DFT results

With r²SCAN+SOC, we obtain for CH3N2ORb (space group Pbca) a r2SCAN-calculated gap including spin-orbit effects of 5.03 eV.
With r²SCAN+SOC, we obtain for BeN2H6Cl2 (space group P2_1/c) a r2SCAN-calculated gap including spin-orbit effects of 6.04 eV.
Calculations on LiRbSiF6 (space group P312) with r²SCAN+SOC yield a r2SCAN-calculated gap including spin-orbit effects of 7.99 eV.
Calculations on ScLaTeO6 (space group P-31c) with r²SCAN+SOC yield a r2SCAN-calculated gap including spin-orbit effects of 4.16 eV.
Calculations on ScCuOSe (space group P4/nmm) with r²SCAN+SOC yield a r2SCAN-calculated gap including spin-orbit effects of 1.45 eV.
Experiment gives SnTl2As2Se6 (P-3) a band gap of 1.08 eV (powder, diffuse reflectance). With r²SCAN+SOC, we obtain for SnTl2As2Se6 (space group P-3) a r2SCAN-calculated gap including spin-orbit effects of 0.81 eV.
Calculations on NbCs2SeS2 (space group C2/m) with r²SCAN+SOC yield a r2SCAN-calculated gap including spin-orbit effects of 1.13 eV.
With r²SCAN+SOC, we obtain for RbSrYCl6 (rubidium strontium yttrium chloride) (space group P-31c) a r2SCAN-calculated gap including spin-orbit effects of 5.92 eV.
When Bi2Te2S (R-3m) is measured, the band gap is 0.22 eV (polycrystal, from the Seebeck coefficient against temperature). With r²SCAN+SOC, we obtain for Bi2Te2S (space group R3m) a r2SCAN-calculated gap including spin-orbit effects of 0.00 eV.
Calculations on C20H18CdN8O10 (space group P-1) with r²SCAN+SOC yield a r2SCAN-calculated gap including spin-orbit effects of 1.78 eV.
With r²SCAN+SOC, we obtain for Sr2HgI4 (strontium mercury iodide) (space group R-3m) a r2SCAN-calculated gap including spin-orbit effects of 3.56 eV.
Calculations on Cs3Sr2Br7 (cesium strontium bromide) (space group I4/mmm) with r²SCAN+SOC yield a r2SCAN-calculated gap including spin-orbit effects of 4.89 eV.